DFT results

r²SCAN+U predicts that La1 Ni1 Np1 O6 (space group P-31c, trigonal) has a net magnetic moment μ of 0.00 μB/atom. r²SCAN gives Pr2 Re3 Si5 (space group P4/mnc, tetragonal) a 5d-projected local density of states at the Fermi level per eV per praseodymium atom of 0.37, a 5d-projected local density of states at the Fermi level per eV per rhenium atom of 0.68 and a 3p-projected local density of states at the Fermi level per eV per silicon atom of 0.12. r²SCAN+rVV10 gives Br5 Ga1 Li4 (space group P3m1, trigonal) a hole effective mass mh* in the (001) plane of 4.9 m0. PBEsol gives VMo2 (space group I4/mmm) a formation energy from the elements of -0.13 eV per atom. r²SCAN+U predicts that SrCrF4 (space group I4/mcm) has a formation energy from the elements of -3.50 eV per atom. r²SCAN predicts that SrScGa4 (space group P6/mmm) has an interband contribution to ε2 at 0.5 eV of 17, an interband contribution to ε2 at 0.75 eV of 31, an interband contribution to ε2 at 1 eV of 22, an interband contribution to ε2 at 1.25 eV of 15, an interband contribution to ε2 at 1.5 eV of 20 and an interband contribution to ε2 at 2 eV of 18. r²SCAN gives CmSeCl (space group Pnma, orthorhombic) a convex hull distance ΔE_hull of 29 meV atom⁻¹, an atomisation energy per atom of 4.79 eV per atom, a calculated density of 8.48 g/cm3, a total magnetic moment of 0.00 μB per formula unit and a formation energy per atom including spin-orbit coupling of -2.221 eV per atom. r²SCAN gives Hf3 In4 Mg1 (space group Pmna, orthorhombic) a N(EF) of 0.49 per eV per atom. r²SCAN+rVV10 predicts that C26H20N2O2S4 (space group P-1, triclinic) has a mean Bader atomic volume of carbon of 9.6 Å3, a mean Bader atomic volume of hydrogen of 6.5 Å3, a mean Bader atomic volume of oxygen of 20.1 Å3, a mean Bader atomic volume of nitrogen of 10.8 Å3 and a mean Bader atomic volume of sulfur of 25.3 Å3. HSE06+SOC gives conduction electrons in alpha-Ta2C (space group P-3m1, trigonal) a maximum S²σ/τ at room temperature of 16 ×10¹⁰ W/(m K² s), a maximum S²σ/τ at 600 K of 58 ×10¹⁰ W/(m K² s) and a maximum S²σ/τ at 900 K of 110 ×10¹⁰ W/(m K² s). r²SCAN predicts that TiW (space group P4/nmm) has a spectral reflectance R(λ) at 450 nm of 51 %, a spectral reflectance R(λ) at 550 nm of 55 %, a spectral reflectance R(λ) at 633 nm of 56 % and a spectral reflectance R(λ) at 650 nm of 56 %. r²SCAN+rVV10 predicts that HfTe2 (space group P63mc) has an EFG Vzz (Hf) of -10.1 ×10²¹ V/m², an electric field gradient asymmetry η at the hafnium nucleus of 0.00, a size of the Hf NMR quadrupolar coupling CQ of 819 MHz and a Hf NQR frequency ν_NQR (highest line) of 176 MHz. r²SCAN+U predicts that Cr1 Li4 Mn3 O16 P4 (space group Pm, monoclinic) has a convex hull distance ΔE_hull of 12 meV atom⁻¹ and a calculated density of 3.45 g/cm3. r²SCAN+rVV10 predicts that ordered Sr3BiAs0.5P0.5 (space group P2_1/c, monoclinic) has an EFG Vzz (Bi) of -11.7 ×10²¹ V/m², an electric field gradient asymmetry η at the bismuth nucleus of 0.21, a size of the Bi NMR quadrupolar coupling CQ of 120 MHz, a Bi NQR frequency ν_NQR (highest line) of 19.9 MHz, an EFG Vzz (As) of 3.85 ×10²¹ V/m² and an electric field gradient asymmetry η at the arsenic nucleus of 0.89. r²SCAN gives Al2 Fe1 Ni9 (space group P4/mmm, tetragonal) (remark: metallic, and in good metals electrons carry most of the heat) a K/μ of 1.92, a longitudinal speed of sound of 6.55 km/s, a transverse sound velocity of 3.63 km/s, an average sound speed v_avg of 4.04 km/s, a Debye temperature (ΘD) of 543 K and a minimal lattice thermal conductivity (k_min) of 1.6 W/(m K). PBEsol gives C1 Nb1 Zr2 (space group Cmcm, orthorhombic) ((010) in-plane biaxial strain of +2%) a mean atomic volume of 16.6 Å3/atom. r²SCAN predicts that Bi2 O4 Pd1 (space group P4/ncc, tetragonal) has a √⟨u_c²⟩ of Bi at 298 K of 0.091 Å, a root-mean-square displacement of bismuth perpendicular to the c axis at 298 K of 0.095 Å, a √⟨u_c²⟩ of Pd at 298 K of 0.075 Å, a root-mean-square displacement of palladium perpendicular to the c axis at 298 K of 0.082 Å, a √⟨u_c²⟩ of O at 298 K of 0.103 Å and a root-mean-square displacement of oxygen perpendicular to the c axis at 298 K of 0.101 Å. r²SCAN+SOC predicts that C4 Cl2 K2 N4 Pt1 (space group P2_1/c, monoclinic) has a spin splitting ΔEVB of 0.00 meV, a linear-in-k valence-band spin-splitting parameter of 0.00 eV Å, a SOC-induced conduction-band spin splitting of 0.00 meV and a CB spin-splitting coefficient α of 0.00 eV Å. r²SCAN predicts that Al1 Ca3 Pd3 (space group Cmcm, orthorhombic) has an unscreened free-carrier plasma energy ħω_p of 3.60 eV, a lowest bare plasma energy over all polarisations of 2.59 eV, a lowest plasmon energy of 9.18 eV, a −Re(ε)/Im(ε) at a wavelength of 633 nm of 1.2, a percentage of solar radiation absorbed by an opaque slab of 34 % and a VLT (10 nm film) of 51 %. r²SCAN with HSE06 band edges gives Sn on amorphous ZrO2 (remark: a learned potential made the glass; doubtful) an EF − Ev at the interface of 3.78 eV. r²SCAN+SOC gives LiScNiSn (space group F-43m) a r2SCAN gap with SOC of 0.54 eV. PET-OMat-S (machine-learned potential) gives GdCo2Ge2 (space group I4/mmm) a mean atomic volume of 16.2 Å3/atom. r²SCAN gives LaAl2Ge2 (space group P-3m1) an EFG Vzz (La) of -0.71 ×10²¹ V/m², an electric field gradient asymmetry η at the lanthanum nucleus of 0.00, a size of the La NMR quadrupolar coupling CQ of 3.52 MHz, a La NQR frequency ν_NQR (highest line) of 0.754 MHz, an EFG Vzz (Al) of -0.42 ×10²¹ V/m² and an electric field gradient asymmetry η at the aluminum nucleus of 0.00. Experiment gives unstrained Pt3 Rb2 S4 (Fmmm) a volume of 25.59 Å³/atom (diffraction). MACE-MPA-0 (machine-learned potential) gives Pt3 Rb2 S4 (space group Fmmm, orthorhombic) ((001) in-plane biaxial strain of -3%) (remark: doubtful: it relaxed to a cell whose proportions differ from the given one's by over 8%) a mean atomic volume of 25.6 Å3/atom.